{"formula": "tetragonal LaZn₂Ge₂", "sg": "I4/mmm", "xc": "DFT-r2SCAN", "mean atomic volume [Å³/atom]": 19.9}
{"formula": "CuTa2O6", "sg": "P-1", "xc": "DFT-r2SCAN", "mean atomic volume [Å³/atom]": 12.4}
{"formula": "monoclinic SrCaP", "sg": "P2/m", "xc": "rev-vdW-DF2", "mean atomic volume [Å³/atom]": 37.7}
{"formula": "orthorhombic V₆IrAl", "sg": "Amm2", "xc": "DFT-r2SCAN", "mean atomic volume [Å³/atom]": 13.4}
{"formula": "rhombohedral CsYTe₃O₈", "sg": "R-3", "xc": "DFT-PBEsol", "mean atomic volume [Å³/atom]": 17.1, "lab value": "volume 17.48 Å³/atom (298 K, diffraction)"}
{"formula": "BaSr2LaPd", "sg": "P4/mmm", "xc": "DFT-r2SCAN", "mean atomic volume [Å³/atom]": 44.6}
{"formula": "CaCoSn", "sg": "P4/nmm", "xc": "MACE-MPA-0 (machine-learned potential)", "mean atomic volume [Å³/atom]": 22.4}
{"formula": "orthorhombic SrCaNi₂", "sg": "Amm2", "xc": "DFT-r2SCAN", "mean atomic volume [Å³/atom]": 23.9}
{"formula": "vacancy-ordered double perovskite Cs2TeBr6", "sg": "Fm-3m", "case": "+1.5% uniaxial strain along [001]", "xc": "DFT-r2SCAN", "mean atomic volume [Å³/atom]": 37.8, "lab value": "unstrained Cs2TeBr6 (Fm-3m): volume 35.71 Å³/atom (diffraction)"}
{"formula": "cubic AgBC₄N₄", "sg": "P-43m", "case": "+1.5% uniaxial deformation along [111]", "xc": "DFT (LDA)", "mean atomic volume [Å³/atom]": 17.7}
{"formula": "monoclinic C₁₆H₈F₄I₂N₂S", "sg": "C2/c", "xc": "r2SCAN+rVV10", "mean atomic volume [Å³/atom]": 12.8}
{"formula": "Na3Sr3AsSb2", "sg": "P-62m", "case": "at 3 GPa", "xc": "DFT-PBEsol", "mean atomic volume [Å³/atom]": 27.4}
{"formula": "orthorhombic TiO₂", "sg": "Pna2₁", "xc": "vdW-DF3-opt2", "mean atomic volume [Å³/atom]": 24.1, "lab value": "TiO2 (P42/mnm): volume 10.38 Å³/atom (diffraction)"}
{"formula": "NaCoIO6", "sg": "P312", "xc": "DFT-r2SCAN", "mean atomic volume [Å³/atom]": 12.2}
{"formula": "monoclinic Fe₂Al₃Ga", "sg": "C2", "case": "+0.5% equibiaxial strain in (001)", "xc": "CHGNet 0.3.0 (machine-learned potential)", "mean atomic volume [Å³/atom]": 13.1}
{"formula": "TaNi3", "sg": "Pmmn", "xc": "DFT-r2SCAN", "mean atomic volume [Å³/atom]": 12.0, "lab value": "volume 12.34 Å³/atom (diffraction)"}